Calculated properties

CdSbP [C2] / LDA / cell volume per atom: 25.0 Å^3/atom
Ba4SrH10 [R-3m] / r²SCAN / cell volume per atom: 20.3 Å^3/atom
MgSnCl6 [R-3] / r²SCAN / cell volume per atom: 23.7 Å^3/atom
ScLiS₂ [P3m1] / HSE06 / cell volume per atom: 19.5 Å^3/atom
Zn₂In₂S₅ [R3m] / LDA / cell volume per atom: 20.9 Å^3/atom; vs experiment: volume 22.00 Å³/atom (diffraction)
CrSb₃Se₆S₂ [C2/m] / rev-vdW-DF2 / cell volume per atom: 24.7 Å^3/atom
ordered LaAlSe₁.₅S₀.₅ [Pm] / HISS / cell volume per atom: 23.5 Å^3/atom
HfAl₃ [P4/mmm] / r²SCAN / cell volume per atom: 16.9 Å^3/atom
In2Ga3As4Sb [I-4m2], +2% uniaxial strain along [100] / PET-OMAD-S (machine-learned potential) / cell volume per atom: 26.2 Å^3/atom
HfPb₂GeO₈ [Pmmm] / r²SCAN / cell volume per atom: 12.5 Å^3/atom
LuCu₃O₄ [Pm3̄n] / r2SCAN+U / cell volume per atom: 10.8 Å^3/atom
YMgInCl₆ [P3̄1c] / r2SCAN+rVV10 / cell volume per atom: 29.0 Å^3/atom
ordered Mg₀.₅Hg₀.₅Se₀.₇₅Te₀.₂₅ [R3m] / PET-OMAD-S (machine-learned potential) / cell volume per atom: 29.1 Å^3/atom
A15 Cr₃Ir / r²SCAN / cell volume per atom: 12.2 Å^3/atom; vs experiment: volume 12.71 Å³/atom (diffraction)
ordered Mg₀.₄Hg₀.₂Zn₀.₄Te [R3m], at 0.5 GPa / r2SCAN+SOC / cell volume per atom: 31.6 Å^3/atom
ordered Nb₃In₀.₅Ga₀.₅ [Pm3̄] / r²SCAN / cell volume per atom: 17.9 Å^3/atom